Computed values

According to r2SCAN+U, Cu2FeAsO6 (P1) has an energy above hull of 101 meV/atom and a density of 5.98 g/cm³.
At the r2SCAN + spin-orbit coupling level, NiEr₂As₂ (P6₃/mmc, #194) (remark: The undoped crystal's own electrons and holes change the coefficient by 10 μV/K or more up to 10²¹ per cm³ at 300 K, up to 10²¹ at 600 K and up to 10²¹ at 900 K, and the second set's often at heavier doping and lower temperature too. Those values, of which some even have their sign reversed, hang on the overlap, and on giving electrons and holes the same relaxation time. r2SCAN can close a real gap. In the DFT code and without spin-orbit coupling, HSE06 gives these bands no gap) shows a undoped Seebeck coefficient (300 K) of -10 μV/K, a undoped Seebeck coefficient (600 K) of -19 μV/K and a undoped Seebeck coefficient (900 K) of -25 μV/K.
According to r2SCAN+rVV10, HgTl2Te (R-3m) has a mean Bader charge (Hg) of -0.09 e, a mean Bader charge (Tl) of 0.39 e and a mean Bader charge (Te) of -0.70 e.
At the r2SCAN with HSE06 band edges level, the Bi₃Au/amorphous HfO₂ interface (remark: a learned potential made the glass; doubtful) shows a hole barrier of 3.52 eV.
At the HISS level, neutral v_Ga in GaTa₃C₂ (P6₃/mmc, #194) (supercell size: 48 atoms) shows a density of states within about 0.4 eV of the Fermi level of 0.244 states/eV per atom.
According to DFT (r2SCAN), TlAuAg₂Mg₂Sc₂ (P-4m2, #115) has a plasma frequency of 4.52 eV, a rms Fermi velocity of 5.58 ×10⁵ m/s, a resistivity times mean free path of 14.6 ×10⁻¹⁶ Ω m², a lowest plasma frequency of 4.15 eV, a highest plasma frequency of 4.69 eV and a resistivity times mean free path along best axis of 13.6 ×10⁻¹⁶ Ω m².
According to DFT (r2SCAN), NiSbO₂ (C222₁, #20) (AFM stacking of FM (001) layers) has a density of 6.506 g/cm³ and a mean distance to the nearest neighbour of 2.025 Å.
According to hybrid DFT (HSE06), SnSc₂N (R-3m, #166) has a density of states within about 0.2 eV of the Fermi level of 0.239 states/eV per atom and a mean Fermi velocity of 6.896 10⁵ m/s.
According to DFT (r2SCAN), In₇Pt₂Ca (I4/mmm, #139) has a width of hyperbolic range of 0.00 eV and a mean interband ε2 from 800 to 2500 nm of 42.
According to r2SCAN+D3(BJ)-ATM, Cl_S (next to 1 Ag, 2 Y and 1 Zr) in ZrAgYS₄ (Imma, #74) (1/16 substitution) has a substitution energy of -0.29 eV.
At the hybrid DFT (HSE06) level, Cu₂Ca₂PAs (P-6m2, #187) (remark: doubtful: it includes the strain energy of another functional's geometry) shows a formation energy of -0.94 eV per atom.
At the r2SCAN+rVV10 level, Sn₃AsTe₂ (C2/c, #15) shows a plasma frequency of 4.45 eV, a rms Fermi velocity of 6.90 ×10⁵ m/s, a resistivity times mean free path of 19.0 ×10⁻¹⁶ Ω m², a lowest plasma frequency of 4.10 eV, a highest plasma frequency of 4.65 eV and a resistivity times mean free path along best axis of 17.1 ×10⁻¹⁶ Ω m².
At the MS0 level, 2H-silver aluminium oxide (under biaxial strain of +1.2% in the (11-20) plane) shows a median energy of the optical transitions of 4.867 eV, an energy relative to the unstrained cell of 3.777 meV/atom and a mean in-plane stress, positive in tension of 4.840 GPa.
At the DD-RSH-CAM level, Hᵢ in CaSr₄O₅ (I4/m, #87) shows a transition level above valence band (+1/-1) of 4.63 eV and a transition level below conduction band (+1/-1) of 1.89 eV.
According to DFT (r2SCAN), rhabdophane-type yttrium(III) phosphate has a mean on site force constant (Y) of 203 N/m, a mean on site force constant (P) of 1056 N/m and a mean on site force constant (O) of 348 N/m.
At the r2SCAN+rVV10 level, NpKTe₂ (R-3m, #166) shows a field gradient Vzz (K) of -0.72 ×10²¹ V/m², a field gradient's asymmetry (K) of 0.15, a quadrupole coupling size (K) of 1.05 MHz, a highest NQR line (K) of 0.526 MHz, a field gradient Vzz (Te) of 1.04 ×10²¹ V/m² and a field gradient's asymmetry (Te) of 0.98.
According to r2SCAN+rVV10, SnAs₇ (R-3m, #166) has a density of 5.84 g/cm³, an energy above competing phases of 23 meV/atom, a cohesive energy of 3.12 eV/atom and a states at Fermi level of 0.27 per eV per atom.
At the HSE06 + spin-orbit coupling level, TlSe-type InGaSe2 (I4/mcm) shows an electron mass in the lightest direction of 0.22 m_e, an electron mass in the heaviest direction of 0.43 m_e, an electron density of states mass of 0.34 m_e, an effective density of conduction states at 300 K of 5e+18 per cm³, a hole mass of 0.37 m_e and a hole mass in the lightest direction of 0.26 m_e.
According to DFT (r2SCAN), BiSn₄In₅ (P4/mmm, #123) has an interband ε2 (3 eV) of 7.8 and an interband ε2 (5 eV) of 1.4.
At the r2SCAN shifted to the HSE06 gap level, Sr₆PN₂F₃ (C2/m, #12) shows a refractive index at 589 nm (along c) of 2.34, a refractive index at 589 nm (along b) of 2.41 and a refractive index at 589 nm (perpendicular to the bc plane) of 2.45.
At the DFT (r2SCAN) level, the (001) surface plane of Ru₂LaAs₂ (I4/mmm, #139) (terminated by a half-occupied layer of La, with As beneath) shows a tensile surface stress averaged over directions of 0.7 N/m.
According to DFT (r2SCAN), Pt₄ScLa₂Si₃ (P-4m2, #115) has a reflectance (450 nm) of 42 %, a reflectance (550 nm) of 39 %, a reflectance (633 nm) of 42 % and a reflectance (650 nm) of 42 %.
According to DFT (PBEsol), SnNi₃ (P6₃/mmc, #194) (under biaxial strain of +1.6% in the (0001) plane) has a volume of 12.7 Å³ per atom. Experimentally, unstrained SnNi3 (P63/mmc) has a volume of 12.89 Å³/atom (diffraction).
At the r2SCAN with HSE06 band edges level, Mg_Pr in praseodymium orthoborate (Pnma, #62) shows a zero phonon line (electron capture at charge 0) of 5.38 eV, a relaxation energy (electron capture at charge 0) of 1.26 eV, a mean phonon energy (electron capture at charge 0) of 70 meV, a classical barrier to nonradiative capture (electron capture at charge 0) of 3.38 eV, an emission peak if radiative (electron capture at charge 0) of 4.12 eV and an emission width at 300 K (electron capture at charge 0) of 0.75 eV.
At the DFT (r2SCAN) level, ZnPt₆Ba₂Ge (C2/m, #12) shows a unscreened plasma energy of free electrons of 2.65 eV, a least unscreened plasma energy over polarisations of 1.93 eV, a lowest plasmon of 11.37 eV, a sunlight absorbed by an opaque piece of 48 %, a daylight through a 10 nm film of 22 % and a width of hyperbolic range of 0.00 eV.
According to r2SCAN+rVV10, C4H10BClN2O (P-1) has a bulk over shear modulus of 1.71, a longitudinal sound speed of 3.93 km/s, a transverse sound speed of 2.25 km/s, a mean sound speed of 2.50 km/s, a Debye temperature of 352 K and a minimum lattice thermal conductivity of 1.0 W/(m K).
According to PBE0, Hf3S5Te (P31m) has a calculated smallest direct gap of 2.660 eV.
At the r2SCAN+rVV10 level, CsKNa2Te2 (P4mm) shows a nearest neighbours (Na–Te) of 3.13 Å, a nearest neighbours (Cs–Te) of 3.71 Å and a nearest neighbours (K–Te) of 3.74 Å.
According to HSEsol, Ni₃Nb₂Mg (P4/mmm, #123) (under biaxial strain of +0.8% in the (001) plane) has a lowest optical phonon at the zone centre (negative if imaginary) of 96.78 cm⁻¹.
According to hybrid DFT (HSE06), WTiCrN₃ (P3m1, #156) (remark: without LO-TO splitting) has a highest zone-center phonon of 674 cm⁻¹.
According to r2SCAN+rVV10, barium tartrate (P2₁2₁2₁, #19) has a volume of 10.1 Å³ per atom. As measured, it has a volume of 10.34 Å³/atom (293 K, diffraction).
At the DFT (PBEsol) level, Na_Ca in RuCaO₄ (I4₁/amd, #141) (1/6 substitution) shows a calculated widest gap near the Fermi level of 0.356 eV and a calculated gap between filled and empty levels of 0.000 eV.